Simulation summary

r2SCAN predicts that triclinic Sb4O7 (P-1) has a shear modulus of elasticity of 40.6 GPa, a Young's modulus of 96.2 GPa, a Poisson's ratio σ of 0.19, a theoretical density of 6.08 g cm⁻³, an inverse volume compressibility of 44.8 GPa and a universal anisotropy index A^U of 1.3.
r2SCAN+U+rVV10 predicts that monoclinic cesium tetrachloromanganate(II) (Cs2MnCl4) (P21/m) has an energy above the ground-state hull of 39 meV per atom and a theoretical density of 3.30 g cm⁻³.
HSE06 gives 2H epsilon-gallium selenide a calculated bandgap of 1.64 eV. As measured, it has a band gap of 1.99 eV (band-edge photoluminescence peak).
HSE06 gives TaMo5 (Cmmm) (+2% biaxial strain in the (001) plane) a calculated bandgap of 0.00 eV.
HSE06 + SOC gives electrons in wurtzite CdTe (P63mc) a maximum PF/τ at 300 K of 1.2 ×10¹⁰ W/(m K² s), a maximum PF/τ at 600 K of 3.4 ×10¹⁰ W/(m K² s) and a maximum PF/τ at 900 K of 6.1 ×10¹⁰ W/(m K² s).
r2SCAN with HSE06 band edges gives an As-on-S antisite in cubic sodium thioarsenite (Na3AsS3) (P213) an ε(3+/2+) − Ev of 0.05 eV, an Ec − ε(3+/2+) of 3.38 eV, an ε(2+/+) − Ev of 0.46 eV, an Ec − ε(2+/+) of 2.98 eV, an ε(+/0) − Ev of 1.32 eV and an Ec − ε(+/0) of 2.12 eV.
r2SCAN predicts that orthorhombic ordered Mg0.5Cd0.5S (Pna21) has a net magnetic moment μ of 0.00 Bohr magnetons per atom.
r2SCAN predicts that tetragonal AgGaSiS4 (I-4) has an electron–LO-phonon coupling constant αe of 0.694, a stabilisation energy of the electron polaron of 25 meV, an electron-polaron mass m_pol of 0.34 m₀, a hole Fröhlich parameter αh of 2.02, an Eb (hole polaron) of 75 meV and a hole polaron effective mass of 3.6 m₀.
HSE12s gives orthorhombic Ti2WAl5 (Pmmm) a lowest optical phonon frequency at Γ (imaginary shown as negative) of 146.8 cm^-1.
rMS-RPBEl gives Rh4Pt (R-3m) (on the lattice of Rh4Ni) an electronic density of states near the Fermi level (within about 0.2 eV) of 1.153 states/eV per atom.
HSE06 gives Si on Ga's site next to Zn on Ga's site in beta-Ga2O3 (C2/m) an ε(+/0) − Ev of 0.72 eV and an Ec − ε(+/0) of 3.47 eV.
r2SCAN predicts that orthorhombic HfTi2N2 (Immm) has a mean atomic volume of 12.3 Å3/atom.
r2SCAN gives monoclinic Fe3Ni4Ir (C2/m) a mean atomic volume of 11.6 Å3/atom.
r2SCAN shifted to the HSE06 gap predicts that monoclinic Sr2CuRh3O8 (Cm) has an index of refraction for b-polarized light (589 nm) of 1.52, a n(589 nm) at 12° from the a axis of 1.97 and a refractive index (589 nm, 24° from c) of 2.31.
HSE06 + SOC predicts that n-type carriers in monoclinic barium dititanate (BaTi2O5) (C2) has a Seebeck coefficient S at T = 300 K and doping concentration 1e+18 cm⁻³ of -516 μV/K, a Seebeck coefficient S at T = 300 K and doping concentration 1e+19 cm⁻³ of -320 μV/K, a Seebeck coefficient S at T = 300 K and doping concentration 1e+20 cm⁻³ of -142 μV/K and a Seebeck coefficient S at T = 300 K and doping concentration 1e+21 cm⁻³ of -37 μV/K.
r2SCAN+rVV10 with HSE06 band edges gives B on Ge's site in Y4GeTe4 (C2/m) (in the growth that favours it most) (remark: further charges may be stable) a formation energy (EF = Eg/2) of 2.44 eV.